crystal	space group	case	method	remark	result	observed
YBi2Se4Cl	C2/m	-	r2SCAN+rVV10	without LO-TO splitting	top optical phonon 204 cm⁻¹	-
rhombohedral LiBaI3	R-3c, No. 167	-	HSE	-	computed least direct gap 4.08 eV	-
Be3PN	I212121	-	r²SCAN	-	net moment 0.00 μB per atom	-
monoclinic CuHg2AsSe4	Cm, No. 8	-	r²SCAN	-	computed band gap 0.98 eV	-
TiCoCuAl	P4mm	-	r²SCAN	-	energy of formation -0.32 eV per atom	-
BaI2	R3m	gap: HSE06	the Bethe-Salpeter equation (on r2SCAN's bands, from HSE06's gap)	-	photon energy of the first bright exciton (counted from HSE06's gap) 3.54 eV	-
anti-CdCl2-type Cs2O	-	at 4.5 GPa	PET-OMAD-S (machine-learned potential)	-	lowest optical phonon at the zone centre (negative if imaginary) 58.51 cm⁻¹	-
orthorhombic CaCoSi2	Cmcm, No. 63	-	GGA-PBEsol	-	volume 16.3 Å³ per atom	-
tetragonal Ta2TiC3	I4/mmm, No. 139	-	GGA-PBEsol	-	volume 10.6 Å³ per atom	-
CsIrSe2	R-3m	-	HSE	-	computed band gap 1.93 eV	-
rhombohedral Ni3AuAs8	R-3, No. 148	-	r²SCAN	-	density 8.01 g/cm³; energy above competing phases 20 meV/atom; cohesive energy 3.56 eV/atom; states at Fermi level 0.29 per eV per atom	-
orthorhombic Eu2I3Br	Pmc21, No. 26	-	r2SCAN+rVV10	-	energy of formation -1.97 eV per atom	-
tetragonal K2NpO4	I4/mmm, No. 139	-	r²SCAN	-	bulk modulus 65 GPa	-
orthorhombic TlAgTe	Pnma, No. 62	-	r²SCAN	-	electronic permittivity 15.32	-
orthorhombic CsBe2AlS4	Ima2, No. 46	-	r2SCAN+rVV10	-	density 2.55 g/cm³; energy above competing phases 78 meV/atom; cohesive energy 4.40 eV/atom	-
tetragonal SrIrGe3	I4mm, No. 107	-	r²SCAN	-	density 8.12 g/cm³; energy above competing phases -42 meV/atom; states at Fermi level 0.32 per eV per atom	-
tetragonal Cs2AuScBr6	I4/mmm, No. 139	-	r2SCAN+rVV10	-	net moment 0.00 μB per atom	-
tetragonal SrTl2In2	I4/mmm, No. 139	-	r²SCAN	-	density 7.82 g/cm³; cohesive energy 2.45 eV/atom; states at Fermi level 0.24 per eV per atom	-
LiRh2Sn	Fm-3m	-	r²SCAN	-	density 9.48 g/cm³; energy above competing phases -135 meV/atom; states at Fermi level 0.30 per eV per atom	-
CaAl2Si2	P-3m1	-	DFT-LDA	-	volume 20.1 Å³ per atom	volume 21.11 Å³/atom (diffraction)
TlMn2F5	Imm2	-	r2SCAN+U	-	density 5.05 g/cm³; energy above competing phases 123 meV/atom	-
trigonal MoPoO4(SeO3)	P3m1, No. 156	-	HSE	-	computed band gap 3.96 eV	-
tetragonal Ga2AlN3	I-4m2, No. 119	-	DFT-LDA	-	volume 10.9 Å³ per atom	-
cubic ScNi	Pm-3m, No. 221	-	r²SCAN	-	energy of formation -0.47 eV per atom	formation enthalpy -0.463 eV per atom (by direct synthesis calorimetry)
rock salt CdS	-	-	GGA-PBEsol	-	bulk modulus 84 GPa	CdS (P63mc): bulk modulus 64.3 GPa
TiV4SiSb2	I4/mcm	-	r²SCAN	-	energy of formation -0.35 eV per atom	-
cubic TiPdSn	F-43m, No. 216	on the lattice of HfPdSn	GGA-PBEsol	-	mean distance to the nearest neighbour 2.718 Å; mean distance from the Ti site to its 4 nearest neighbours 2.718 Å	-
layered LiRhO2	R-3m	+1.6% uniaxial strain along [11-20]	PW91	-	volume 9.8 Å³ per atom	-
hexagonal ScAlCO	P63mc, No. 186	-	PBE0	-	net moment 0.00 μB per atom	-
orthorhombic AgHgSI	P212121, No. 19	-	r2SCAN+D4	-	density 6.63 g/cm³; energy above competing phases -7 meV/atom	AgHgSI (high-temperature orthorhombic): density 6.7 g/cm³ (X-ray density)
triclinic Cs6In2Pb3Sn4	P1, No. 1	-	HSE	-	computed least direct gap 1.28 eV	-
Heusler Ru2TaGa	Fm-3m, No. 225	-	r²SCAN	-	density 12.93 g/cm³; cohesive energy 6.50 eV/atom; states at Fermi level 0.016 per eV per atom	-